DFT results

According to HSE06 hybrid DFT, Cd₆SeSTe₄ [C2, monoclinic] has a calculated smallest direct gap of 0.926 eV. According to r2SCAN meta-GGA, the (100) surface of K2HOBr [P21/m] (12.6 Å film) has a calculated smallest direct gap of 4.074 eV. According to GW (G0W0 from PBE), half-Heusler TiCoSb [F4̄3m, cubic] (+2.4% (001) biaxial strain) has a calculated smallest direct gap of 1.964 eV. At the HSE06 hybrid DFT level, Mg₃Zn₂HgS₆ [P3m1, trigonal] shows a calculated smallest direct gap of 2.243 eV. According to HSE06 hybrid DFT, Cu₂InAlO₄ [P2/m, monoclinic] (pressure: 1.5 GPa) has a calculated smallest direct gap of 2.709 eV. According to HSE06+D3, YHBr2 [P63/mmc] (-2.4% biaxial strain in the (0001) plane) has a calculated smallest direct gap of 4.832 eV, an energy relative to the unstrained cell of 10.38 meV/atom and a mean in-plane stress, positive in tension of -3.137 GPa. At the evGW0@PBEsol level, Mg₂GeTe₄ [I4̄2m, tetragonal] shows a calculated smallest direct gap of 2.618 eV. At the r²SCAN+SOC level, SrSnPbTe3 [Imm2] (on the lattice of CaSnPbTe3) shows a calculated smallest direct gap of 0.595 eV. At the HLE17 level, the (100) Cs₃H₂F surface [I4/mmm, tetragonal] (4.3 Å slab) shows a calculated smallest direct gap of 3.431 eV. Experimentally, unstrained GaS (P63/mmc) has a smallest direct gap of 2.79 eV (powder, diffuse reflectance). According to r²SCAN+D3(BJ), beta-GaS [P6₃/mmc, hexagonal] (+3.6% [11̄00]/[0001] shear strain) has a calculated smallest direct gap of 2.215 eV. At the r2SCAN meta-GGA level, CdMgS2 [Pmn21] shows a calculated smallest direct gap of 2.509 eV. When MgZn2O3 (alloy, P63mc) is measured, the band gap is 3.99 eV (film, optical transmission). According to HSE06 hybrid DFT, MgZn₂O₃ [Cmc2₁, orthorhombic] has a calculated smallest direct gap of 3.430 eV.